PBEsol run on AlZn5 (space group P6_3/mmc) finished: calculated electronic band gap = 0.00 eV
r2SCAN linear response run on Cu3Sr2O4Cl2 (space group I4/mmm), transition: Curie finished: paramagnetic Curie temperature θ_p from linear-response theory = -163 K
r2SCAN+U run on KLa2NiO5 (space group P21/c) finished: density = 5.62 g/cm³, decomposition energy ΔE_d (compound minus competing phases) = 45 meV/atom
r2SCAN run on PdP4 (space group C2/m) finished: magnetic moment = 0.00 μ_B/atom
HSE03 run on Al2S3 (space group R-3) finished: calculated electronic band gap = 2.98 eV [lab value: Al2S3 (α, P61): band gap 4.1 eV (300 K)]
r2SCAN run on Na3Ni2O5 (space group C2/m) finished: density = 4.41 g/cm³, decomposition energy ΔE_d (compound minus competing phases) = 46 meV/atom, cohesive energy (E_coh) = 4.02 eV atom⁻¹, density of states at the Fermi level = 0.22 per eV per atom
r2SCAN+rVV10 run on NaI (space group Fm-3m) finished: volume per atom = 32.7 Å3/atom [lab value: volume 33.90 Å³/atom (diffraction)]
PBEsol run on AlSb (space group F-43m) finished: unit cell dimension a = 6.157 Å, density = 4.232 g/cm³, average nearest-neighbor distance = 2.666 Å [lab value: a = 6.136 Å (zincblende, 298 K), density 4.26 g/cm³ (300 K)]
r2SCAN run on KBiTi2O6 (space group Pmma) finished: decomposition energy ΔE_d (compound minus competing phases) = -20 meV/atom
r2SCAN run on TiLuO3Br (space group C2/m) finished: magnetic moment = 0.00 μ_B/atom
PBE run on Zn2Au3Na (space group P6/mmm) finished: volume per atom = 19.9 Å3/atom
r2SCAN run on Li3Pd2Pt (space group R-3c) finished: density = 8.71 g/cm³, decomposition energy ΔE_d (compound minus competing phases) = 0 meV/atom, cohesive energy (E_coh) = 3.59 eV atom⁻¹, density of states at the Fermi level = 0.37 per eV per atom